DFT results

Crystal & Symmetry & System & experiment & Functional & Remark & Result \\
\hline
trigonal YGa$_4$AlN$_6$ & P3m1, #156 & - & - & DFT (LDA) & - & calculated band gap E$_g$ 1.98 eV \\
MnP-type NiSi & - & +1.5% uniaxial deformation along [010] & - & DFT-HSE06 & - & density of states within about 0.2 eV of the Fermi energy 0.176 states/eV per atom; E(ε) − E(0) 1.320 meV atom⁻¹; σ (uniaxial, tension positive) 2.116 GPa \\
phenakite-type Li$_2$BeF$_4$ & - & - & - & DFT-r2SCAN & - & E$_{hull}$ 0.0 meV atom⁻¹; cohesive energy E$_c$ 4.83 eV atom⁻¹; ρ$_{calc}$ 2.19 g/cm3 \\
monoclinic ZnBr$_3$ & C2, #5 & - & - & DD-PBE0 & - & calculated band gap E$_g$ 4.47 eV \\
Magnéli phase V$_4$O$_7$ & - & - & - & r²SCAN+U shifted to the HSE06 gap & - & calculated absorption edge offset above E$_g$ 0.13 eV; threshold energy for direct absorption of 10 per micrometer 1.85 eV; linear absorption coefficient (direct transitions, 589 nm) 20 per μm; η$_{max}$ of an ideal 0.5 μm thick solar cell (direct transitions only) 26.7 % \\
OsTe2 & Pnnm & at 300 K & - & DFT-r2SCAN & - & lattice thermal conductivity 30 W/(m·K); isotope-pure lattice thermal conductivity (LTC) 34 W/(m·K); lattice contribution to the thermal conductivity with 100 nm grains 15 W/(m·K); lattice thermal diffusivity α$_L$ 18 mm²/s; constant-volume heat capacity 1.69 MJ/(m³ K); heat-capacity-weighted anharmonic phonon linewidth as a percentage of frequency 0.15 \\
cubic TbSb & Fm$\bar{3}$m, #225 & - & volume = 29.36 Å³/atom (diffraction) & r²SCAN+rVV10 & - & atomic volume 29.6 Å³/atom \\
trigonal SnPbSi$_2$Se$_6$ & P312, #149 & - & - & r²SCAN+rVV10 & - & enthalpy of formation -0.49 eV atom⁻¹ \\
hexagonal CsPbSb & P6$_3$mc, #186 & - & - & DFT-r2SCAN & doubtful: two programs disagree under PBEsol & lattice thermal conductivity at 300 K, averaged over x, y and z 0.992 W/(m·K); in-plane (⊥ c) lattice thermal conductivity at 300 K 1.022 W/(m·K); average κ$_L$ at 300 K (isotopically pure) 0.993 W/(m·K) \\
rhombohedral MnInGaS$_4$ & R3m, #160 & 600 K & - & r²SCAN+rVV10 & - & v$_{median}$ of heat carriers along the axis of smallest κ 1.5 km s⁻¹; median τ$_{ph}$ (heat carriers, lowest-κ direction) 25 ps \\
orthorhombic Ca$_4$Cu$_3$In & Pmm2, #25 & - & - & DFT-r2SCAN & - & interband imaginary permittivity ε″ at 0.5 eV 84; interband imaginary permittivity ε″ at 0.75 eV 43; interband imaginary permittivity ε″ at 1 eV 25; interband imaginary permittivity ε″ at 1.25 eV 19; interband imaginary permittivity ε″ at 1.5 eV 16; interband imaginary permittivity ε″ at 2 eV 8.4 \\
Fd-3m ZrMo2(100) on Fm-3m BaSe(100) & - & - & - & r²SCAN+rVV10 & this method failed a lab check: work of separation & work of separation W$_{sep}$ 1.24 J m-2 \\